First-principles data

Q: What does DFT (PBEsol) give for CuHfY in P4/nmm (remark: without LO-TO splitting)?
A: The ω_max(Γ) is 192 1/cm.

Task: estimate the r2SCAN meta-GGA result for BaZrSi3O9 in P-6c2 (remark: without LO-TO splitting).
Answer: ω_max(Γ) 1120 1/cm

Task: estimate the DFT (PBEsol) result for Mo2V in I4/mmm (remark: without LO-TO splitting).
Answer: ω_max(Γ) 301 1/cm

Task: estimate the SevenNet-0 (machine-learned potential) result for Mg3CdO4 in Cmmm (remark: without LO-TO splitting).
Answer: ω_max(Γ) 554 1/cm

Q: What does r2SCAN meta-GGA give for Al4Pr3Si6 in P-3m1 (remark: without LO-TO splitting)?
A: The ω_max(Γ) is 383 1/cm.

Q: What does DFT (PBEsol) give for GaPtYSc in Amm2 (remark: without LO-TO splitting)?
A: The ω_max(Γ) is 232 1/cm.

Task: estimate the r2SCAN meta-GGA result for Mg2OS in Pmmn (remark: without LO-TO splitting).
Answer: ω_max(Γ) 610 1/cm

Task: estimate the rVV10 result for EuRuAs in P4/nmm (remark: without LO-TO splitting).
Answer: ω_max(Γ) 227 1/cm

Task: estimate the DFT (PBEsol) result for Ir2Ni in P-3m1 (remark: without LO-TO splitting).
Answer: ω_max(Γ) 267 1/cm

Task: estimate the CHGNet 0.3.0 (machine-learned potential) result for Sc3La2P4As in Imm2 ((010) biaxial strain, ε = +2.4%) (remark: without LO-TO splitting).
Answer: ω_max(Γ) 243 1/cm

Task: estimate the r2SCAN meta-GGA result for Ag3As11 in Cm (+2% biaxial strain in the (001) plane, other dimensions held) (remark: without LO-TO splitting).
Answer: ω_max(Γ) 263 1/cm

Q: What does WC give for SrPbN2 in I-42d (remark: without LO-TO splitting)?
A: The ω_max(Γ) is 525 1/cm.

Task: estimate the DFT (PBEsol) result for tetragonal yttrium niobate in I41/a ((001) biaxial strain, ε = +0.8%) (remark: without LO-TO splitting).
Answer: ω_max(Γ) 779 1/cm
When unstrained YNbO4 (M fergusonite (monoclinic), C2/c) is measured, the highest zone-centre phonon is 832 cm⁻¹ (Raman-active modes only, Raman spectroscopy).

Task: estimate the r2SCAN+rVV10 result for SrCaZnSb2 in Cmc21 (remark: without LO-TO splitting).
Answer: ω_max(Γ) 243 1/cm

Task: estimate the MACE-MPA-0 (machine-learned potential) result for Na2CdGeO4 in I-4 (remark: without LO-TO splitting).
Answer: ω_max(Γ) 685 1/cm

Task: estimate the Stillinger-Weber (force field) result for ordered CdS0.25Se0.75 in Pm ((001) biaxial strain, ε = +0.8%) (remark: without LO-TO splitting).
Answer: ω_max(Γ) 352 1/cm

Task: estimate the r2SCAN meta-GGA result for alpha-germanium nitride (-1.2% [11-20] uniaxial strain) (remark: without LO-TO splitting).
Answer: ω_max(Γ) 907 1/cm
In experiments on unstrained Ge3N4 (Fd-3m), the highest zone-centre phonon is 854 cm⁻¹ (polycrystal, Raman).

Q: What does r2SCAN+D3(BJ) give for PtZrHfSe6 in P3m1 (remark: without LO-TO splitting)?
A: The ω_max(Γ) is 268 1/cm.

Task: estimate the HSE06 hybrid DFT result for Ba2SeH2 in I4/mmm ((100) biaxial strain, ε = +1%) (remark: without LO-TO splitting).
Answer: ω_max(Γ) 842 1/cm

Task: estimate the DFT (PBEsol) result for Sn2HfGeO8 in Cmmm (remark: without LO-TO splitting).
Answer: ω_max(Γ) 773 1/cm

Task: estimate the SevenNet-0+D3(BJ) (machine-learned potential) result for InCd2AgO4 in I-42m (remark: without LO-TO splitting).
Answer: ω_max(Γ) 519 1/cm

Q: What does r2SCAN meta-GGA give for SrAuSi3 in I4mm (remark: without LO-TO splitting)?
A: The ω_max(Γ) is 356 1/cm.

Q: What does optPBE-vdW give for 4H-germanium in P63/mmc ((11-20) biaxial strain, ε = +3.6%) (remark: without LO-TO splitting)?
A: The ω_max(Γ) is 254 1/cm.
Experimentally, unstrained Ge (diamond type, Fd-3m) has a highest zone-centre phonon of 301 cm⁻¹ (Raman scattering).

Q: What does r2SCAN meta-GGA give for Nd2AlO3N in I4mm (remark: without LO-TO splitting)?
A: The ω_max(Γ) is 711 1/cm.

Q: What does HSE06 hybrid DFT give for wurtzite cadmium telluride in P63mc (at 2 GPa) (remark: without LO-TO splitting)?
A: The ω_max(Γ) is 154 1/cm.
Measurements on CdTe (F-43m) at ambient pressure find a highest zone-centre phonon of 141 cm⁻¹ (Raman scattering).

Task: estimate the BEEF-vdW result for Te2Se in P63mc (at 6 GPa) (remark: without LO-TO splitting).
Answer: ω_max(Γ) 208 1/cm

Q: What does HSE06 hybrid DFT give for titanium arsenide in P-6m2 ((0001) biaxial strain, ε = -3%) (remark: without LO-TO splitting)?
A: The ω_max(Γ) is 272 1/cm.

Task: estimate the r2SCAN meta-GGA result for CaCuAs in P63/mmc (remark: without LO-TO splitting).
Answer: ω_max(Γ) 249 1/cm

Q: What does r2SCAN+U give for VKHSe2O7 in P21/m (remark: has imaginary modes; without LO-TO splitting)?
A: The ω_max(Γ) is 1486 1/cm.

Task: estimate the DFT (PBEsol) result for LiAuAl2S4 in I-4 (remark: without LO-TO splitting).
Answer: ω_max(Γ) 441 1/cm

Q: What does MACE-MPA-0+D3(BJ) (machine-learned potential) give for AgCaSeCl in R-3m ((0001) biaxial strain, ε = +1.5%) (remark: without LO-TO splitting)?
A: The ω_max(Γ) is 248 1/cm.

Task: estimate the HSE06 hybrid DFT result for Al4N3P in Cm (shear strain of +1.5% between the [010] and [100] directions) (remark: without LO-TO splitting).
Answer: ω_max(Γ) 666 1/cm